Q: What does r2SCAN+U give for V3MgO7 (Pnma)?
A: The distance to the convex hull is 30 meV/atom and the crystal density is 3.65 g cm⁻³.

Q: What does the RPA on formation and cohesion (on r2SCAN's orbitals) give for IrRe (Pmma)?
A: The RPA formation energy is -0.32 eV per atom and the atomisation energy per atom within the random phase approximation (RPA) is 7.88 eV per atom.

Q: What does r2SCAN+rVV10 give for a-Zn0.58Sn0.3Ga0.12O1.36 (remark: a learned potential made the glass)?
A: The average Born effective charge of Ga is 2.94 e, the average Born effective charge of O is -2.05 e, the average Born effective charge of Sn is 3.94 e and the average Born effective charge of Zn is 2.16 e.

In experiments on In0.75Al0.25P (alloy, P63mc), the band gap is 2.05 eV (nanostructure, 300 K, cathodoluminescence).
Q: What does optB88-vdW give for ordered In0.75Al0.25P (R3m) (+2.25% [11-20]/[0001] shear strain)?
A: The computed band gap is 1.14 eV.

Q: What does r2SCAN give for ZnZr4 (I4/m)?
A: The ΔEf is -0.05 eV per atom.

Q: What does r2SCAN + spin-orbit coupling give for Au2BaGeSe2S2 (C2) (remark: The undoped crystal's own electrons and holes change the coefficient by 10 μV/K or more up to 10¹⁸ per cm³ at 900 K, and the second set's often at heavier doping and lower temperature too. Those values hang on the gap, and on giving electrons and holes the same relaxation time. r2SCAN usually makes a gap too narrow. HSE06 gives these bands a gap of 1.38 eV)?
A: The intrinsic carrier concentration at 600 K is 4.6e+15 cm^-3 and the intrinsic carrier concentration at 900 K is 1.9e+17 cm^-3.

Q: What does r2SCAN give for Ru2NbY (Fm-3m)?
A: The unscreened Drude plasma energy is 2.76 eV, the lowest plasmon energy ħω_pl is 13.00 eV, the solar absorptivity of the opaque material is 41 %, the T_lum (film thickness 10 nm) is 19 % and the avg. Im ε_inter for λ from 800 to 2500 nm is 52.

Task: estimate the r2SCAN result for GaZn2MgSr (I4mm).
Answer: average QTAIM atomic volume of Sr 20.7 Å3, average QTAIM atomic volume of Mg 10.3 Å3, average QTAIM atomic volume of Zn 26.0 Å3 and average QTAIM atomic volume of Ga 28.0 Å3

Q: What does r2SCAN + spin-orbit coupling give for electrons in Ti2O(PO4)2 (P-1) (remark: The electrons are so heavy that they may hop rather than move in bands, which the calculation assumes)?
A: The Seebeck coefficient S at T = 900 K and doping concentration 1e+18 cm⁻³ is -889 μV/K, the Seebeck coefficient S at T = 900 K and doping concentration 1e+19 cm⁻³ is -691 μV/K, the Seebeck coefficient S at T = 900 K and doping concentration 1e+20 cm⁻³ is -493 μV/K and the Seebeck coefficient S at T = 900 K and doping concentration 1e+21 cm⁻³ is -294 μV/K.

Q: What does r2SCAN+rVV10 give for a (011)-oriented surface of ZnGeSb2 (P21/c)?
A: The γ_surf is 0.41 J/m^2.

Q: What does r2SCAN + spin-orbit coupling give for WO3 (P-421m)?
A: The undoped Seebeck coefficient at 900 K in the density-of-states scattering model is -875 μV/K.

Q: What does r2SCAN+rVV10 give for Tl3Ca2USe6 (C2/m) (at 300 K)?
A: The lattice thermal conductivity along the a axis within a single 100 nm grain is 0.72 W m⁻¹ K⁻¹, the single-grain lattice thermal conductivity κl (b axis, 100 nm grain) is 0.70 W m⁻¹ K⁻¹ and the grain-interior phonon thermal conductivity parallel to c at 100 nm grain size is 0.57 W m⁻¹ K⁻¹.